DFT results

| Crystal | Space group | Case | experiment | Method | Remark | Result |
|---|---|---|---|---|---|---|
| SnS | #156 | - | SnS (Pnma): electronic permittivity = 19 (single crystal, along b, 300 K, oscillator fit to polarised far-infrared reflectivity); SnS (orthorhombic): refractive index = 3.6 (single crystal, infrared, extrapolated to zero wavelength, excluding lattice and free-carrier parts, infrared reflection) | r2SCAN+rVV10 shifted to the HSE06 gap | - | refractive index at long wavelengths 2.90; electronic permittivity 8.42; refractive index at 589 nm 3.39; birefringence at long wavelengths 0.053; birefringence at 589 nm 0.064; onset of direct absorption at 1 per μm 2.01 eV |
| BaGeO3 | #2 | - | BaGeO3 (hexagonal): refractive index = 1.678 (at 589 nm, least principal value) | r2SCAN shifted to the HSE06 gap | - | refractive index at long wavelengths 1.70; electronic permittivity 2.91; refractive index at 589 nm 1.73; birefringence at long wavelengths 0.027; birefringence at 589 nm 0.028; Abbe number 47 |
| Sc2Co | #140 | with the lattice vectors of Nb2Co | - | DFT (PBEsol) | - | density of states within about 0.2 eV of the Fermi level 1.213 states/eV per atom |
| Zr6GeN2Te | #59 | face: (0 0 1) | - | DFT (r2SCAN) | - | mean surface energy of the equilibrium shape 1.38 J/m²; share of the equilibrium shape on its main form of face 30 %; flatness of the equilibrium shape 1.53; elongation of the equilibrium shape 1.26; sphericity of the equilibrium shape 0.89; formation energy of a 5 nm particle -1.053 eV per atom |
| ZrTi3Sb2As2 | P3m1 | - | - | DFT (r2SCAN) | - | mean Bader basin volume (Zr) 15.1 Å³; mean Bader basin volume (Ti) 11.1 Å³; mean Bader basin volume (Sb) 30.5 Å³; mean Bader basin volume (As) 25.1 Å³ |
| Bi2MgO6 (100) (P42/mnm) grown on RuSi (100) (P213) | - | - | - | r2SCAN+rVV10 | - | work of separation 3.94 J/m²; shortest distance across 1.62 Å |
| La2Ag2Sn3 | #63 | - | - | DFT (r2SCAN) | - | formation energy -0.65 eV per atom |
| rock-salt ScS | Fm-3m | -0.75% uniaxial strain along [001] | - | DFT (PBEsol) | - | lowest optical phonon at the zone centre (negative if imaginary) 323.8 cm⁻¹ |
| Cu3Co9O16 | C222 | - | - | hybrid DFT (HSE06) | - | sizes of the largest moments within atomic spheres (Co) 2.48 μB; sizes of the largest moments within atomic spheres (Cu) 0.75 μB |
| monoclinic Ba2MgSi2O7 | - | - | Ba2MgSi2O7 (phase not stated): density = 4.26 g/cm³ (Eu-doped) | DFT (r2SCAN) | - | energy above hull 0.0 meV/atom; cohesive energy 6.14 eV/atom; density 4.33 g/cm³ |
| Y6BiAs3P2 | C2/m | - | - | r2SCAN+rVV10 | - | states at Fermi level with spin-orbit coupling 0.11 per eV per atom |
| TiFeSb | #216 | - | - | DFT (r2SCAN) | - | absorption of a small sphere in water (400 to 700 nm) 8.1 μm²/μm³; absorption of a small sphere in water (700 to 1350 nm) 4.0 μm²/μm³ |
| Ga2GeS | #122 | valence-band holes | - | r2SCAN with spin–orbit coupling | The undoped crystal's own electrons and holes change the coefficient by 10 μV/K or more up to 10¹⁸ per cm³ at 900 K, and the second set's often at heavier doping and lower temperature too. Those values hang on the gap, and on giving electrons and holes the same relaxation time. r2SCAN usually makes a gap too narrow. HSE06 gives these bands a gap of 1.54 eV | Seebeck coefficient at 600 K (doping 1e+18 per cm³) 717 μV/K; Seebeck coefficient at 600 K (doping 1e+19 per cm³) 520 μV/K; Seebeck coefficient at 600 K (doping 1e+20 per cm³) 326 μV/K; Seebeck coefficient at 600 K (doping 1e+21 per cm³) 148 μV/K |
| Ru2HfSi | #123 | - | - | DFT (r2SCAN) | - | permittivity at 633 nm (ε1) 14; permittivity at 633 nm (ε2) 16 |
| Br | #64 | - | - | r2SCAN+rVV10 | - | mean Bader basin volume (Br) 30.5 Å³ |
| TiCoIrGe | I-4m2 | - | - | DFT (r2SCAN) | - | unscreened plasma energy of free electrons 2.47 eV; least unscreened plasma energy over polarisations 1.66 eV; lowest plasmon 19.75 eV; sunlight absorbed by an opaque piece 44 %; daylight through a 10 nm film 16 %; width of hyperbolic range 0.00 eV |
| Ba3SrMg4 | Im-3m | - | - | DFT (r2SCAN) | - | bulk modulus 17 GPa |
| KCaF3 | #62 | interstitial H (H_i), Δμ at the growth limit of lowest defect ΔHf | - | r2SCAN with HSE06 band edges | - | formation energy with Fermi level in mid gap 0.95 eV |
| Cu2SiS3 | Cmc21 | +2.25% biaxial strain in the (010) plane, other dimensions held | - | DFT (r2SCAN) | - | lowest optical phonon at the zone centre (negative if imaginary) 68.56 cm⁻¹; mean electronic relative permittivity 7.843; long-wavelength refractive index (mean over directions) 2.800 |
| (101) TmNi2B2C surface | #139 | top layer Tm, then Ni | - | DFT (r2SCAN) | - | work function 2.87 eV |
| CaY4S7 | #8 | - | - | DFT (r2SCAN) | - | electron density of states mass 0.76 m_e; effective density of conduction states at 300 K 1.7e+19 per cm³; distance to the next conduction band 0.42 eV; hole mass 0.80 m_e; hole density of states mass 1.1 m_e; effective density of valence states at 300 K 3e+19 per cm³ |
| Mg2ZnTe3 | Cc | temperature: 300, grain: 50, mass of: Mg, mass: 65.4 | - | Boltzmann equation in r2SCAN, with Mg's mass set to 65.4 | - | mean lattice thermal conductivity at 300 K by the Boltzmann equation in r2SCAN, with one element's mass changed 10.07 W/(m K); lattice thermal conductivity in its best direction at 300 K by the Boltzmann equation in r2SCAN, with one element's mass changed 10.72 W/(m K); lattice thermal conductivity in its worst direction at 300 K by the Boltzmann equation in r2SCAN, with one element's mass changed 9.62 W/(m K); ratio of the best direction's lattice thermal conductivity to the worst's at 300 K by the Boltzmann equation in r2SCAN, with one element's mass changed 1.11; mean lattice thermal conductivity with one isotope of each element at 300 K by the Boltzmann equation in r2SCAN, with one element's mass changed 10.34 W/(m K); mean width of the phonons, as a share of their frequency, at 300 K by the Boltzmann equation in r2SCAN, with one element's mass changed 1.06 % |
| CuTe | C2/m | - | - | DFT (r2SCAN) | - | plasma frequency 4.40 eV; rms Fermi velocity 5.76 ×10⁵ m/s; resistivity times mean free path 16.2 ×10⁻¹⁶ Ω m²; lowest plasma frequency 3.09 eV; highest plasma frequency 5.99 eV; resistivity times mean free path along best axis 10.7 ×10⁻¹⁶ Ω m² |
| Ba2Ga6O11 | #58 | Cl incorporated on the O sublattice (Cl_O), 4g site at (0.06, 0.3, 0), under growth conditions most favorable to the defect | - | r2SCAN with HSE06 band edges | further charges may be stable | formation energy with Fermi level at valence band top (charge 0) 3.04 eV; formation energy with Fermi level at valence band top (charge -1) 7.00 eV |